{"formula": "CuTlPSe3", "sg": "P21/c, monoclinic", "xc": "r2SCAN shifted to the HSE06 gap+SOC", "refractive index in the long-wavelength limit": 2.82, "electronic contribution to the dielectric constant": 7.96, "refractive index at a wavelength of 589 nm": 3.21, "Δn(λ → ∞)": 0.164, "birefringence value (Δn) at λ = 589 nm": 0.214, "direct absorption onset at α = 1 μm⁻¹ [eV]": 2.45}
{"formula": "ScCuBaSeS2", "sg": "Cmcm, orthorhombic", "xc": "r2SCAN shifted to the HSE06 gap", "refractive index in the long-wavelength limit": 2.58, "electronic contribution to the dielectric constant": 6.67, "refractive index at a wavelength of 589 nm": 2.83, "Δn(λ → ∞)": 0.172, "birefringence value (Δn) at λ = 589 nm": 0.255, "direct absorption onset at α = 1 μm⁻¹ [eV]": 2.37}
{"formula": "Y6RuCl10", "sg": "P-1", "xc": "r2SCAN+rVV10 shifted to the HSE06 gap", "refractive index in the long-wavelength limit": 2.55, "electronic contribution to the dielectric constant": 6.49, "refractive index at a wavelength of 589 nm": 2.57, "Δn(λ → ∞)": 0.222, "birefringence value (Δn) at λ = 589 nm": 0.295, "direct absorption onset at α = 1 μm⁻¹ [eV]": 0.79}
{"formula": "ZnNa2Se2", "sg": "Ibam, orthorhombic", "xc": "r2SCAN shifted to the HSE06 gap", "refractive index in the long-wavelength limit": 2.18, "electronic contribution to the dielectric constant": 4.76, "refractive index at a wavelength of 589 nm": 2.31, "Δn(λ → ∞)": 0.091, "birefringence value (Δn) at λ = 589 nm": 0.104, "Abbe coefficient": 12}
{"formula": "PtSrGeO5", "sg": "C2/c, monoclinic", "xc": "r2SCAN shifted to the HSE06 gap", "refractive index in the long-wavelength limit": 2.22, "electronic contribution to the dielectric constant": 4.91, "refractive index at a wavelength of 589 nm": 2.45, "Δn(λ → ∞)": 0.056, "birefringence value (Δn) at λ = 589 nm": 0.127, "direct absorption onset at α = 1 μm⁻¹ [eV]": 2.14}
{"formula": "4H-tin(IV) sulfide", "xc": "r2SCAN+rVV10 shifted to the HSE06 gap", "refractive index in the long-wavelength limit": 2.63, "electronic contribution to the dielectric constant": 6.94, "refractive index at a wavelength of 589 nm": 2.83, "Δn(λ → ∞)": 0.122, "birefringence value (Δn) at λ = 589 nm": 0.107, "direct absorption onset at α = 1 μm⁻¹ [eV]": 2.73, "lab value": "SnS2 (CdI2 type, P-3m1): size of the birefringence = 0.69 (single crystal, at 690 nm); SnS2 (P-3m1): refractive index = 2.85 (at 589 nm, middle principal value), electronic permittivity = 5.7 (along c)"}
{"formula": "Rb2CsH3", "sg": "P-3m1, trigonal", "xc": "r2SCAN+rVV10 shifted to the HSE06 gap", "refractive index in the long-wavelength limit": 1.65, "electronic contribution to the dielectric constant": 2.72, "refractive index at a wavelength of 589 nm": 1.70, "Δn(λ → ∞)": 0.002, "birefringence value (Δn) at λ = 589 nm": 0.002, "Abbe coefficient": 16}
{"formula": "C22H28Cd3N2O14P2", "sg": "P-1", "xc": "r2SCAN+rVV10 shifted to the HSE06 gap", "refractive index in the long-wavelength limit": 1.71, "electronic contribution to the dielectric constant": 2.94, "refractive index at a wavelength of 589 nm": 1.74, "Δn(λ → ∞)": 0.120, "birefringence value (Δn) at λ = 589 nm": 0.138, "Abbe coefficient": 39}
{"formula": "Tb3SbO7", "sg": "Cmcm", "xc": "r2SCAN shifted to the HSE06 gap", "refractive index in the long-wavelength limit": 1.93, "electronic contribution to the dielectric constant": 3.74, "refractive index at a wavelength of 589 nm": 1.96, "Δn(λ → ∞)": 0.010, "birefringence value (Δn) at λ = 589 nm": 0.010, "Abbe coefficient": 45}
{"formula": "TaU2S6", "sg": "P21/c, monoclinic", "xc": "r2SCAN shifted to the HSE06 gap", "refractive index in the long-wavelength limit": 4.12, "electronic contribution to the dielectric constant": 17.0, "refractive index at a wavelength of 589 nm": 3.05, "Δn(λ → ∞)": 1.499, "birefringence value (Δn) at λ = 589 nm": 0.099, "direct absorption onset at α = 1 μm⁻¹ [eV]": 0.74}
{"formula": "C16H36I8N4O4Pb3", "sg": "P-1", "xc": "r2SCAN+rVV10 shifted to the HSE06 gap", "refractive index in the long-wavelength limit": 1.95, "electronic contribution to the dielectric constant": 3.81, "refractive index at a wavelength of 589 nm": 2.04, "Δn(λ → ∞)": 0.137, "birefringence value (Δn) at λ = 589 nm": 0.168, "Abbe coefficient": 15}
{"formula": "double perovskite MoYSr2O6", "xc": "r2SCAN+U shifted to the HSE06 gap", "refractive index in the long-wavelength limit": 2.18, "electronic contribution to the dielectric constant": 4.74, "refractive index at a wavelength of 589 nm": 1.71, "Δn(λ → ∞)": 0.040, "birefringence value (Δn) at λ = 589 nm": 0.491, "direct absorption onset at α = 1 μm⁻¹ [eV]": 1.81}
{"formula": "SnMn3O6", "sg": "Pc, monoclinic", "xc": "r2SCAN+U shifted to the HSE06 gap", "refractive index in the long-wavelength limit": 2.28, "electronic contribution to the dielectric constant": 5.21, "refractive index at a wavelength of 589 nm": 2.71, "Δn(λ → ∞)": 0.344, "birefringence value (Δn) at λ = 589 nm": 0.994, "direct absorption onset at α = 1 μm⁻¹ [eV]": 2.05}
{"formula": "AcIn2TlBr6", "sg": "R3, rhombohedral", "xc": "r2SCAN+rVV10 shifted to the HSE06 gap", "refractive index in the long-wavelength limit": 2.12, "electronic contribution to the dielectric constant": 4.48, "refractive index at a wavelength of 589 nm": 2.23, "Δn(λ → ∞)": 0.019, "birefringence value (Δn) at λ = 589 nm": 0.048, "Abbe coefficient": 13}
{"formula": "CaSb2F12", "sg": "P-1, triclinic", "xc": "r2SCAN+rVV10 shifted to the HSE06 gap", "refractive index in the long-wavelength limit": 1.44, "electronic contribution to the dielectric constant": 2.08, "refractive index at a wavelength of 589 nm": 1.45, "Δn(λ → ∞)": 0.008, "birefringence value (Δn) at λ = 589 nm": 0.009, "Abbe coefficient": 86}
{"formula": "BiAlO3", "sg": "R-3c", "xc": "r2SCAN shifted to the HSE06 gap+SOC", "refractive index in the long-wavelength limit": 2.55, "electronic contribution to the dielectric constant": 6.51, "refractive index at a wavelength of 589 nm": 2.73, "Δn(λ → ∞)": 0.026, "birefringence value (Δn) at λ = 589 nm": 0.059, "Abbe coefficient": 10}
{"formula": "PuRb2CsCl8", "sg": "P2/m, monoclinic", "xc": "r2SCAN+rVV10 shifted to the HSE06 gap", "refractive index in the long-wavelength limit": 1.66, "electronic contribution to the dielectric constant": 2.77, "refractive index at a wavelength of 589 nm": 1.72, "Δn(λ → ∞)": 0.151, "birefringence value (Δn) at λ = 589 nm": 0.219, "direct absorption onset at α = 1 μm⁻¹ [eV]": 2.32}
{"formula": "Ba3SrCo4O12", "sg": "Pm", "xc": "r2SCAN+U shifted to the HSE06 gap", "refractive index in the long-wavelength limit": 2.32, "electronic contribution to the dielectric constant": 5.37, "refractive index at a wavelength of 589 nm": 2.47, "Δn(λ → ∞)": 0.294, "birefringence value (Δn) at λ = 589 nm": 0.376, "Abbe coefficient": 10}
{"formula": "MnYbNaO3", "sg": "Cmcm, orthorhombic", "xc": "r2SCAN+U shifted to the HSE06 gap", "refractive index in the long-wavelength limit": 1.83, "electronic contribution to the dielectric constant": 3.36, "refractive index at a wavelength of 589 nm": 1.91, "Δn(λ → ∞)": 0.106, "birefringence value (Δn) at λ = 589 nm": 0.139, "Abbe coefficient": 9.7}
{"formula": "Ag3Sc3ZrSe8", "sg": "R-3m", "xc": "r2SCAN shifted to the HSE06 gap", "refractive index in the long-wavelength limit": 2.92, "electronic contribution to the dielectric constant": 8.52, "refractive index at a wavelength of 589 nm": 3.47, "Δn(λ → ∞)": 0.178, "birefringence value (Δn) at λ = 589 nm": 0.408, "direct absorption onset at α = 1 μm⁻¹ [eV]": 1.91}
{"formula": "PaHgCuTe3", "sg": "P21/m, monoclinic", "xc": "r2SCAN+rVV10 shifted to the HSE06 gap", "refractive index in the long-wavelength limit": 3.47, "electronic contribution to the dielectric constant": 12.0, "refractive index at a wavelength of 589 nm": 3.67, "Δn(λ → ∞)": 0.427, "birefringence value (Δn) at λ = 589 nm": 0.280, "direct absorption onset at α = 1 μm⁻¹ [eV]": 0.93}
{"formula": "CaAs2S4", "sg": "P1", "xc": "r2SCAN+rVV10 shifted to the HSE06 gap", "refractive index in the long-wavelength limit": 2.76, "electronic contribution to the dielectric constant": 7.63, "refractive index at a wavelength of 589 nm": 3.23, "Δn(λ → ∞)": 0.456, "birefringence value (Δn) at λ = 589 nm": 0.942, "direct absorption onset at α = 1 μm⁻¹ [eV]": 1.99}
{"formula": "SnCrCsCl6", "sg": "P312, trigonal", "xc": "r2SCAN+U+rVV10 shifted to the HSE06 gap", "refractive index in the long-wavelength limit": 1.81, "electronic contribution to the dielectric constant": 3.27, "refractive index at a wavelength of 589 nm": 1.87, "Δn(λ → ∞)": 0.065, "birefringence value (Δn) at λ = 589 nm": 0.079, "Abbe coefficient": 17}
{"formula": "C6H6CdN8O4", "sg": "C2/c, monoclinic", "xc": "r2SCAN+rVV10 shifted to the HSE06 gap", "refractive index in the long-wavelength limit": 1.67, "electronic contribution to the dielectric constant": 2.79, "refractive index at a wavelength of 589 nm": 1.69, "Δn(λ → ∞)": 0.154, "birefringence value (Δn) at λ = 589 nm": 0.163, "Abbe coefficient": 46}